DFT results

Ba2GeSe2S2 (No. 11) by r²SCAN+rVV10 -> volume 29 Å³ per atom
VMoC (No. 33) by DFT-r2SCAN -> volume 12 Å³ per atom
orthorhombic Ba2SiO4 (No. 62) by B3LYP -> volume 17 Å³ per atom [experiment: volume = 15.84 Å³/atom (diffraction)]
La2SeF2Cl2 (No. 166), -1.2% uniaxial strain parallel to [1-100] by r²SCAN+D3(BJ) -> volume 23 Å³ per atom
TiSiO4 (No. 82) by rSCAN -> volume 20 Å³ per atom
CaVZnF6 (P312) by AM05 -> volume 13 Å³ per atom
LaCuZnGa2 (No. 119) by r²SCAN+D3(BJ)-ATM -> volume 19 Å³ per atom
InBiSb2S3Te3 (Cm), Cm order with 67% unlike pairs by r²SCAN+D3(BJ) -> volume 29 Å³ per atom
Na2TlNpBr8 (No. 10) by r²SCAN+rVV10 -> volume 33 Å³ per atom
LaY3P4 (Pm-3m) by DFT-r2SCAN -> volume 24 Å³ per atom
ScOBr (No. 59) by r²SCAN+D3(BJ) -> volume 20 Å³ per atom [experiment: volume = 20.36 Å³/atom (293 K, diffraction)]
NaSc7Ta4WC9F6 (No. 8) by DFT-r2SCAN -> volume 13 Å³ per atom
Ba2Pt3CuZn4 (No. 115) by DFT-r2SCAN -> volume 21 Å³ per atom
Ni2Al (Cmc21), at 5 GPa by DFT-HSE06 -> volume 11 Å³ per atom
RbSi2BO6 (No. 19) by DFT-r2SCAN -> volume 13 Å³ per atom
LaRh2Si (No. 63) by DFT-r2SCAN -> volume 19 Å³ per atom
Mn2NiMoO6 (No. 146), at 2 GPa by DFT-r2SCAN (remark: doubtful) -> volume 10 Å³ per atom
Rb2Ag2SnSe4 (No. 21) by r²SCAN+rVV10 -> volume 30 Å³ per atom
ZnIn2SnAs4 (No. 82) by r²SCAN+rVV10 -> volume 27 Å³ per atom
La8PdSn2 (No. 12) by PET-OMat-S (machine-learned potential) -> volume 32 Å³ per atom
PdSeO3 (No. 11) by rVV10 -> volume 15 Å³ per atom [experiment: volume = 15.14 Å³/atom (193 K, diffraction)]
Cu2GaAlS4 (No. 82) by DFT-r2SCAN -> volume 18 Å³ per atom
Ag5Al4 (Immm), +1.2% biaxial strain in the (010) plane by EAM (force field) -> volume 17 Å³ per atom
TaWMoC3 (R3) by r²SCAN+SOC -> volume 11 Å³ per atom
CaRh4In3 (P4/mmm) by DFT-r2SCAN -> volume 17 Å³ per atom
C17H13AgClN3O4S (P-1) by r²SCAN+rVV10 -> volume 10 Å³ per atom
IrRh2 (Immm) by DFT-PBEsol -> volume 14 Å³ per atom
Ti4AgC2Sb (No. 187) by DFT-PBEsol -> volume 14 Å³ per atom
CuGeAsS (No. 160) by DFT-HSE06 -> volume 20 Å³ per atom
C27H33N3O5 (No. 1) by r²SCAN+rVV10 -> volume 8 Å³ per atom
Zr2MnPd (P4/mmm) by DFT-r2SCAN -> volume 19 Å³ per atom
IrCo3Pt (R3m) by SevenNet-l3i5 (machine-learned potential) -> volume 13 Å³ per atom